DFT results

C<sub>14</sub>H<sub>11</sub>ClN<sub>2</sub>OS (P-1, #2) was studied in DFT-HSE06, where its theoretical band gap equals 3.38 eV.
Within DFT-HSE06, Cu<sub>2</sub>CdSnTe<sub>4</sub> (I-42m, #121) is found to have a theoretical band gap of 0.74 eV.
MnRu<sub>5</sub>Ir<sub>6</sub> (Cmmm, #65) was studied in DFT-r2SCAN, where its theoretical band gap equals 0.00 eV.
Within DFT-HSE06, CaMg<sub>2</sub>Cu<sub>2</sub> (C2/m, #12) is found to have a theoretical band gap of 0.00 eV.
Within DFT-r2SCAN, Nb<sub>3</sub>CrMn<sub>2</sub> (P4/mmm, #123) is found to have a theoretical band gap of 0.00 eV.
Cd<sub>2</sub>Mg<sub>2</sub>SeS<sub>3</sub> (C2, #5) was studied in DFT-PBEsol, where its theoretical band gap equals 1.90 eV.
Rb<sub>2</sub>GaVF<sub>6</sub> (R-3m, #166) was studied in DFT-HSE06, where its theoretical band gap equals 3.64 eV.
K<sub>3</sub>PaTe<sub>4</sub> (Cmmm, #65) was studied in DFT-HSE06, where its theoretical band gap equals 1.58 eV.
Within DFT-HSE06, an atomically thin sheet of WMoS<sub>2</sub>Te<sub>2</sub> (Pm, #6) (2 ML) is found to have a theoretical band gap of 1.18 eV.
Within DFT-HSE06, B13C3N12 (P-3m1) is found to have a theoretical band gap of 1.60 eV.
Ta<sub>2</sub>ZrSi<sub>3</sub>C<sub>6</sub> (P3m1, #156) was studied in DFT-HSE06, where its theoretical band gap equals 0.00 eV.
Within DFT-HSE06, VS<sub>2</sub>I<sub>2</sub> (P-1, #2) is found to have a theoretical band gap of 1.99 eV.
Within r2SCANh, thiospinel manganese thiochromite is found to have a theoretical band gap of 1.87 eV.
Within DFT-HSE06, RbCePo<sub>2</sub> (P6<sub>3</sub>/mmc, #194) is found to have a theoretical band gap of 1.98 eV.
NaNiMnTe<sub>3</sub> (P2<sub>1</sub>/m, #11) was studied in DFT-r2SCAN, where its theoretical band gap equals 0.00 eV.
AlBiTaNbO8 (P2) was studied in DFT (LDA), where its theoretical band gap equals 2.49 eV.
LuPu2O4 (Fd-3m) was studied in r2SCAN+U, where its theoretical band gap equals 0.00 eV.
Within DFT-r2SCAN, Ba2OsH6 (Fm-3m) is found to have a theoretical band gap of 2.25 eV.
Rb<sub>2</sub>TiVS<sub>4</sub> (Fddd, #70) was studied in DFT-HSE06, where its theoretical band gap equals 1.70 eV.
cristobalite-type aluminum phosphate (I-4, #82) (ε_[100] = +2.25%, uniaxial) was studied in N12-SX, where its theoretical band gap equals 7.60 eV. Measurements on unstrained AlPO4 (phase not stated) find an optical gap of 8.1 eV.
Within rVV10, an atomically thin sheet of HfZrS<sub>2</sub>Se<sub>2</sub> (P2<sub>1</sub>/m, #11) (2 ML) is found to have a theoretical band gap of 0.70 eV.
Within DFT-HSE06, Ca<sub>2</sub>MgBi<sub>2</sub> (Ibam, #72) is found to have a theoretical band gap of 1.25 eV.
Within DFT-HSE06, Pb(AsF<sub>6</sub>)F (P-1, #2) is found to have a theoretical band gap of 6.03 eV.
Ge<sub>7</sub>Se<sub>6</sub>Te (C2/m, #12) (pressurized to 6 GPa) was studied in DFT-HSE06, where its theoretical band gap equals 0.00 eV.
LuAlWO<sub>6</sub> (P312, #149) (in the LaAlWO<sub>6</sub> lattice) was studied in HISS, where its theoretical band gap equals 5.21 eV.
CoPd<sub>4</sub> (I4/m, #87) (in the ferromagnetic phase) was studied in TM, where its theoretical band gap equals 0.00 eV.
Ti<sub>2</sub>WRh (P4/mmm, #123) was studied in DFT-r2SCAN, where its theoretical band gap equals 0.00 eV.
Within DFT-HSE06, bismuth tantalate (I4<sub>1</sub>/a, #88) is found to have a theoretical band gap of 4.60 eV. Experimentally, BiTaO4 (phase not stated) has a band gap of 2.7 eV.
LiGaSSe (I212121) was studied in r2SCANh, where its theoretical band gap equals 3.79 eV.
Fe<sub>2</sub>Ni<sub>2</sub>In (R-3m, #166) was studied in HSE12s, where its theoretical band gap equals 0.00 eV.
Within DFT-PBEsol, copper metasilicate (R3c, #161) is found to have a theoretical band gap of 0.00 eV. When CuSiO3 (dehydrated dioptase, R-3) is measured, the band gap is 3.52 eV (powder, 300 K, UV-VIS reflectance).
Sr<sub>2</sub>RhPdN (P4/mmm, #123) was studied in DFT-HSE06, where its theoretical band gap equals 0.00 eV.